When TaW3S3Se5 [No. 156] is calculated with HSE06+D3(BJ), the DOS near EF (about ±0.4 eV) is 0.147 states/eV per atom.
When CoIrSb2O8 [No. 2] is calculated with MGGAC, the DOS near EF (about ±0.4 eV) is 0.396 states/eV per atom.
When Ti5Al2C3 [No. 166] is calculated with optB88-vdW, the DOS near EF (about ±0.4 eV) is 0.360 states/eV per atom.
We ran DFT (LDA) on Hf3NbO8 [No. 115] (biaxial ε∥ = -1.5%, (001) plane) (remark: doubtful: the average over energy may be far from the value at the Fermi level itself, and can even change the other way) and found that its DOS near EF (about ±0.4 eV) is 0.309 states/eV per atom.
We ran optPBE-vdW on Bi substituting for S (site 1 of 4) in Nb2MoVS8 [Imm2] (1 in 16) and found that its DOS near EF (about ±0.4 eV) is 0.667 states/eV per atom.
When DyPtSb [F-43m] is calculated with optB86b-vdW+U, the DOS near EF (about ±0.4 eV) is 1.445 states/eV per atom, the spin polarization P close to the Fermi level is -93.08 % and the maximum local spin moment is 4.868 μB.
We ran DFT (PBEsol) on Ca2ZnNBi [P4/mmm] and found that its DOS near EF (about ±0.4 eV) is 0.135 states/eV per atom, its Voigt–Reuss–Hill shear modulus is 44.63 GPa, its Young's modulus (Voigt–Reuss–Hill average) is 109.5 GPa, its single-crystal elastic constant C11 is 119.3 GPa, its single-crystal elastic constant C12 is 16.60 GPa and its single-crystal elastic constant C13 is 53.58 GPa.
We ran DFT (PBEsol) on In5Se6 [No. 12] and found that its DOS near EF (about ±0.4 eV) is 0.254 states/eV per atom.
We ran DFT (LDA) on Bi substituting for Sn (site 1 of 2) in Ni15Sn4Sb [P4/mmm] (25% Bi) (remark: doubtful: the average over energy may be far from the value at the Fermi level itself, and can even change the other way) and found that its DOS near EF (about ±0.4 eV) is 0.651 states/eV per atom.
We ran optB86b-vdW on Co3IrAl4 [Pmmm] and found that its DOS near EF (about ±0.4 eV) is 0.444 states/eV per atom.
We ran DFT (r2SCAN) on a neutral vacancy on the Co sublattice (V_{Co}) in Rh7Co2 [No. 162] (supercell of 27 atoms) (remark: not the ground state) and found that its DOS near EF (about ±0.4 eV) is 1.268 states/eV per atom, its spin polarization P close to the Fermi level is -5.52 %, its total spin moment ms of the cell is 21.15 μB and its maximum local spin moment is 2.276 μB.
We ran MS0 on Ti3VN4 [No. 65] and found that its DOS near EF (about ±0.4 eV) is 0.469 states/eV per atom.
We ran hybrid DFT (HSE06) on a neutral vacancy on the Ir sublattice (V_{Ir}) (8-fold site) in Ir3InAl2 [No. 123] (supercell of 24 atoms) and found that its DOS near EF (about ±0.4 eV) is 0.204 states/eV per atom.
Experimentally, UPd2Si2 (I4/mmm) has an ordered moment of 2.2 μB (for U, give or take 0.1, at 5 K, by neutron diffraction, on a single crystal). We ran MS1 on UPd2Si2 [No. 139] and found that its DOS near EF (about ±0.4 eV) is 1.296 states/eV per atom and its maximum local spin moment is 2.081 μB.
When an Ag-for-Fe substitution (Ag_{Fe}) (site 1 of 2) in 6H-BaFeO3 (1 in every 6 substituted) is calculated with MS1, the DOS near EF (about ±0.4 eV) is 0.112 states/eV per atom, the spin polarization P close to the Fermi level is -41.63 %, the total spin moment ms of the cell is 16.98 μB and the maximum local spin moment is 3.910 μB.
In experiments on Co2FeSi (Fm-3m), the ordered moment is 2.6 μB (L2_1 full Heusler, for Fe, 300 K, XMCD at L2). When L21 Co2FeSi is calculated with optB86b-vdW, the DOS near EF (about ±0.4 eV) is 1.165 states/eV per atom, the spin polarization P close to the Fermi level is -67.00 % and the maximum local spin moment is 2.668 μB.
We ran v2-sregTM on Ba3SrRh2O9 [No. 164] and found that its DOS near EF (about ±0.4 eV) is 0.397 states/eV per atom, its spin polarization P close to the Fermi level is -74.07 % and its maximum local spin moment is 1.059 μB.
We ran r²SCAN+SOC on a Ge-for-Si substitution (Ge_{Si}) (next to 4 Mo, 3 Si and 3 Ti) in Ti4Mo2Si5 [No. 15] (1 in every 20 substituted) and found that its DOS near EF (about ±0.4 eV) is 0.455 states/eV per atom.
When Al substituting for Co in CoPdCuSn [P3m1] (1 in 9) is calculated with SG4, the DOS near EF (about ±0.4 eV) is 0.896 states/eV per atom.
When Sb substituting for Sn (site 2 of 3) in La2PdCu3Sn4 [C222] (1 in 12) is calculated with hybrid DFT (HSE06), the DOS near EF (about ±0.4 eV) is 0.346 states/eV per atom.
We ran BEEF-vdW on FeIr3 [No. 221] and found that its DOS near EF (about ±0.4 eV) is 1.116 states/eV per atom and its maximum local spin moment is 2.706 μB.
When a neutral Pt-on-Zn antisite (9-fold site) in Y2PtZn5 [P21/m] (32-atom cell) is calculated with DFT (PBEsol), the DOS near EF (about ±0.4 eV) is 0.495 states/eV per atom.
When a neutral La-on-Ca antisite defect (La_{Ca}) in BaCa2LaAg4 [No. 166] (supercell of 32 atoms) is calculated with hybrid DFT (HSE06), the DOS near EF (about ±0.4 eV) is 0.611 states/eV per atom.
When Ta2Zr3VN6 [No. 187] is calculated with DFT (r2SCAN), the DOS near EF (about ±0.4 eV) is 0.402 states/eV per atom.
We ran r²SCAN+rVV10 on Pd2In [No. 62] and found that its DOS near EF (about ±0.4 eV) is 0.365 states/eV per atom.
We ran hybrid DFT (HSE06) on LaCuAuGaGe [No. 115] (superlattice with a 2 + 2 repeat) and found that its DOS near EF (about ±0.4 eV) is 0.318 states/eV per atom.
We ran LDA+SOC on FeSn4 [No. 139] and found that its DOS near EF (about ±0.4 eV) is 0.637 states/eV per atom.
When PtCd2 [No. 225] is calculated with DFT (PBEsol) (remark: doubtful), the DOS near EF (about ±0.4 eV) is 0.340 states/eV per atom.
When Ag substituting for Au in purple plague (AuAl2) [Fm-3m] (1 in 8) is calculated with vdW-DF-C09, the DOS near EF (about ±0.4 eV) is 0.291 states/eV per atom.
We ran mBEEF on TaNb3C2N2 [P-6m2] and found that its DOS near EF (about ±0.4 eV) is 0.375 states/eV per atom.
We ran r²SCAN+D3(BJ) on Ga substituting for Si in Zr5Sn3Si [P63/mcm] (1 in 4) and found that its DOS near EF (about ±0.4 eV) is 0.562 states/eV per atom.
We ran hybrid DFT (HSE06) on HfW4Si3C8 [P3m1] and found that its DOS near EF (about ±0.4 eV) is 0.305 states/eV per atom.